Li3Sb (Fm-3m) | PBEsol (remark: without LO-TO splitting) | top optical phonon: 341 cm-1
lead tin sulfide (Pb2SnS3) (P-3m1) | PET-OMAD-S (machine-learned potential) (remark: without LO-TO splitting) | top optical phonon: 218 cm-1
zinc-blende CdTe, +2% biaxial strain in the (001) plane | PBEsol (remark: without LO-TO splitting) | top optical phonon: 139 cm-1; vs lab value: unstrained CdTe (F-43m): highest zone-centre phonon = 141 cm⁻¹ (Raman scattering)
cesium hafnium sulfide (Cs2HfS3) (Cmcm) | r2SCAN+rVV10 (remark: without LO-TO splitting) | top optical phonon: 397 cm-1
PbGeBr2Cl2 (P21) | r2SCAN+rVV10 (remark: without LO-TO splitting) | top optical phonon: 303 cm-1
GaBP2 (P-4m2) | LDA (remark: without LO-TO splitting) | top optical phonon: 680 cm-1
AlB2N2P (P3m1), -0.75% biaxial strain in the (0001) plane | PBEsol (remark: without LO-TO splitting) | top optical phonon: 1037 cm-1
mercury niobium oxide (Hg2Nb2O7) (I4_1md) | r2SCAN (remark: without LO-TO splitting) | top optical phonon: 878 cm-1
Mo-Ir-Cu compound Mo2IrCu (P4mm) | PET-OMat-S (machine-learned potential) (remark: without LO-TO splitting) | top optical phonon: 213 cm-1
hafnium titanium nitride (HfTiN2) (P-6m2) | r2SCAN (remark: without LO-TO splitting) | top optical phonon: 674 cm-1
Ti-Mo-Pt compound TiMo5Pt2 (P-4m2) | PET-OMat-S (machine-learned potential) (remark: without LO-TO splitting) | top optical phonon: 312 cm-1
lithium protactinium nitride (LiPaN2) (R-3m) | r2SCAN (remark: without LO-TO splitting) | top optical phonon: 637 cm-1
rubidium potassium oxide (RbKO) (F-43m) | PBEsol (remark: without LO-TO splitting) | top optical phonon: 188 cm-1
omega-phase Ti | PET-OMAD-S (machine-learned potential) (remark: without LO-TO splitting) | top optical phonon: 204 cm-1
HfNb2CN2 (P-3m1) | PET-OMat-S (machine-learned potential) (remark: without LO-TO splitting) | top optical phonon: 633 cm-1
half-Heusler TiRhSb (F-43m) | PET-OMAD-S (machine-learned potential) (remark: without LO-TO splitting) | top optical phonon: 220 cm-1
W-Ta compound W3Ta (P4_2/mmc) | MACE-MPA-0 (machine-learned potential) (remark: without LO-TO splitting) | top optical phonon: 177 cm-1
Zn3In2S6 (P2/m) | r2SCAN (remark: without LO-TO splitting) | top optical phonon: 375 cm-1
LiBSiO4 (I-4), at 5 GPa | PBEsol (remark: without LO-TO splitting) | top optical phonon: 985 cm-1
Ru-Ir compound RuIr (P-6m2) | PBEsol (remark: without LO-TO splitting) | top optical phonon: 234 cm-1
SnGeO4 (Cmmm) | PBEsol (remark: without LO-TO splitting) | top optical phonon: 773 cm-1
scandium zirconium oxide (Sc2ZrO5) (P-1) | r2SCAN (remark: without LO-TO splitting) | top optical phonon: 723 cm-1
gallium iodide (GaI3), free-standing 2D crystal | PET-OMAD-S (machine-learned potential) (remark: without LO-TO splitting) | top optical phonon: 206 cm-1
CaCu2 (I4/mmm) | PET-MAD-S 1.6 (machine-learned potential) (remark: without LO-TO splitting) | top optical phonon: 215 cm-1